First-principles data

MnCo₂Al in Fm3̄m, -0.8% isotropic strain within the (001) plane by GGA-PBEsol => lowest zone-center optical phonon frequency (negative if imaginary) 244.9 cm⁻¹
Ca2V2O7 in C2/m by PET-OMat-S (machine-learned potential) => lowest zone-center optical phonon frequency (negative if imaginary) 112.1 cm⁻¹
B₅N₂P₂As in I4̄m2, external pressure of 5 GPa by BEEF-vdW => lowest zone-center optical phonon frequency (negative if imaginary) 168.0 cm⁻¹
BiSbSeTe₂ in R3̄m by r2SCAN+rVV10 => lowest zone-center optical phonon frequency (negative if imaginary) 15.50 cm⁻¹
Al2NP in Pmc21, at 12 GPa by r²SCAN => lowest zone-center optical phonon frequency (negative if imaginary) 131.6 cm⁻¹, average lattice thermal conductivity at room temperature 68.45 W/(m K), directionally averaged lattice thermal conductivity at room temperature without isotope scattering 68.47 W/(m K)
Pt3Pd2 in P-3m1 by r²SCAN => lowest zone-center optical phonon frequency (negative if imaginary) 24.19 cm⁻¹
ordered BeTe₀.₂₅Se₀.₇₅ in Amm2 by r2SCAN+D3(BJ) => lowest zone-center optical phonon frequency (negative if imaginary) 32.05 cm⁻¹, average high-frequency dielectric constant 5.734, static refractive index n(0) averaged over directions 2.394
BaPt₂Zn₂ in I4/mmm by GGA-PBEsol => lowest zone-center optical phonon frequency (negative if imaginary) 60.72 cm⁻¹, ρph(300 K) in the ab plane 17.50 μΩ·cm, phonon-limited resistivity along the c axis at room temperature 18.04 μΩ·cm, λe-ph 0.299, electron mean free path at room temperature 10.16 nm
WRu₄Al₃ in I4/mmm, -2.25% strain along [100], no Poisson relaxation by GGA-PBEsol => lowest zone-center optical phonon frequency (negative if imaginary) 135.3 cm⁻¹
ZnIn₂ in I4/mcm by WC => lowest zone-center optical phonon frequency (negative if imaginary) 53.93 cm⁻¹
chalcopyrite CdSiP₂ by r²SCAN => lowest zone-center optical phonon frequency (negative if imaginary) 69.68 cm⁻¹, average lattice thermal conductivity at room temperature 13.14 W/(m K), 300 K lattice thermal conductivity (LTC) transverse to the c axis 13.52 W/(m K), lattice thermal conductivity parallel to c (300 K) 12.40 W/(m K), directionally averaged lattice thermal conductivity at room temperature without isotope scattering 13.54 W/(m K); vs measured: thermal conductivity 13.6 W/(m K) (295 K)
ordered In₁.₅Al₀.₅Te₃ in R3 by MACE-MPA-0 (machine-learned potential) => lowest zone-center optical phonon frequency (negative if imaginary) 19.98 cm⁻¹